First-principles data

formula; symmetry; system; expt.; functional; result
NbMoO5; P4/n; in the VMoO5 lattice; -; PBEsol+DMFT; electronic specific heat coefficient 13.314 mJ/(mol K²)
ZrVS4; P-3m1; -; -; PBEsol+DMFT; electronic specific heat coefficient 36.720 mJ/(mol K²)
Nb3Ru; Pm-3n; -; -; DFT (PBEsol); "directionally averaged linear coefficient of thermal expansion (CTE) at 300 K 5.523 10⁻⁶/K; Grüneisen constant γ at 300 K 1.557; molar heat capacity at constant pressure and 300 K 96.80 J/(mol K); entropy at 298.15 K 127.20 J/(mol K)"
YAl2; P6_3/mmc; -; YAl2 (Fd-3m): Sommerfeld coefficient 5.46 mJ/(mol K²) (from the low-temperature heat capacity, on a polycrystal), density 3.933 g/cm³ (X-ray density); r2SCAN meta-GGA; "E_hull 16 meV per atom; cohesion energy 4.33 eV atom⁻¹; density of states at the Fermi level 0.60 per eV per atom; bare electronic specific heat coefficient γ 4.20 mJ/(mol K²); calculated density 3.91 g/cm^3"
LaP5O14; P2_1/c; -; -; r2SCAN meta-GGA; "heat capacity at 50 K and constant volume 60 J/(mol K); heat capacity at 100 K and constant volume 134 J/(mol K); heat capacity at 200 K and constant volume 240 J/(mol K); heat capacity at 298 K and constant volume 310 J/(mol K); heat capacity at 600 K and constant volume 418 J/(mol K); heat capacity at 1000 K and constant volume 464 J/(mol K)"
CaHf2Zr3N6; C2/m; -; -; r2SCAN meta-GGA; "E_hull 46 meV per atom; cohesion energy 6.92 eV atom⁻¹; density of states at the Fermi level 0.21 per eV per atom; bare electronic specific heat coefficient γ 6.0 mJ/(mol K²); calculated density 8.59 g/cm^3; heat of formation with spin-orbit effects included -1.865 eV atom⁻¹"
Cr2VO6; Pbcn; -; -; r2SCAN+U; "E_hull 48 meV per atom; density of states at the Fermi level 0.08 per eV per atom; bare electronic specific heat coefficient γ 1.62 mJ/(mol K²); calculated density 4.85 g/cm^3"
Ba2Pd3PtSb4; P-4m2; -; -; r2SCAN meta-GGA; "E_hull 13 meV per atom; cohesion energy 4.09 eV atom⁻¹; density of states at the Fermi level 0.51 per eV per atom; bare electronic specific heat coefficient γ 12.1 mJ/(mol K²); calculated density 8.64 g/cm^3; heat of formation with spin-orbit effects included -0.853 eV atom⁻¹"
PdRhTe3; Cmc2_1; -; -; r2SCAN meta-GGA; "E_hull 25 meV per atom; cohesion energy 3.68 eV atom⁻¹; density of states at the Fermi level 0.63 per eV per atom; bare electronic specific heat coefficient γ 7.45 mJ/(mol K²); calculated density 8.42 g/cm^3; heat of formation with spin-orbit effects included -0.398 eV atom⁻¹"
Ni2ZnP2; C2/m; -; -; r2SCAN meta-GGA; "E_hull 99 meV per atom; cohesion energy 3.84 eV atom⁻¹; density of states at the Fermi level 0.40 per eV per atom; bare electronic specific heat coefficient γ 4.75 mJ/(mol K²); calculated density 6.27 g/cm^3"
Ca2MgO3; P-3m1; -; -; r2SCAN meta-GGA; "vibrational entropy S_vib at T = 50 K 2.4 J/(mol K); vibrational entropy S_vib at T = 100 K 17.4 J/(mol K); vibrational entropy S_vib at T = 200 K 66.0 J/(mol K); vibrational entropy S_vib at T = 298 K 110.4 J/(mol K); vibrational entropy S_vib at T = 600 K 204.0 J/(mol K); vibrational entropy S_vib at T = 1000 K 277.8 J/(mol K)"
LuAl23B48; R-3m; element: Lu; -; r2SCAN, harmonic; "ratio of the frequencies just above and just below the lowest phonon gap in r2SCAN (1 for a gapless spectrum) 1; E_ZPE (r2SCAN) 93.6 meV per atom; r2SCAN vibrational entropy at 298 K 893 J/(mol K); average vibrational frequency of Lu (r2SCAN) 157 cm⁻¹; r²SCAN average force constant of lutetium 332 N/m; 1D u_rms(Lu) at 0 K (r2SCAN) 0.0271 Å"